crystal, space group, case, functional, result, measured
LiBi4Nb3O14, C2/c, +1.5% shear strain between [001] and [010], rev-vdW-DF2, theoretical electronic band gap 2.90 eV, unstrained LiBi4Nb3O14 (C2/c): band gap 3.0 eV
Au/BAs(001), -, -, DFT-r2SCAN, interface energy E_int 0.65 J/m2, -
"Fm-3m MgO(100) on P4/nmm AgLaOS(001), fit 3", -, -, r²SCAN+rVV10 with HSE06 band edges, ΔEv (MgO relative to AgLaOS) -2.52 eV; ΔEc (MgO relative to AgLaOS) 1.78 eV, -
La2Au2Al, P4/mbm, "neutral Al monovacancy, pure-element reservoirs, 30-atom supercell", DFT-r2SCAN, energy of formation 1.17 eV, -
OsSb2, Pnnm, -, revPBE, enthalpy of formation 0.02 eV/atom, "formation enthalpy -22.2 kJ/mol (powder, high-temperature direct synthesis calorimetry)"
CaCoRuGe2, I-4m2, -, GAM, cell volume per atom 17.6 A^3/atom, -
palladium sulfate (PdSO4), P42/m, -, DFT-r2SCAN, elastic constant C11 52.6 GPa; elastic constant C12 -2.0 GPa; elastic constant C13 29.8 GPa; elastic constant C33 161 GPa; elastic constant C44 10.2 GPa; elastic constant C66 9.7 GPa, -
V4Co5Sb5, I-4, "Hf substituting for V, 1 in 8", DFT-r2SCAN, substitutional energy -0.28 eV, -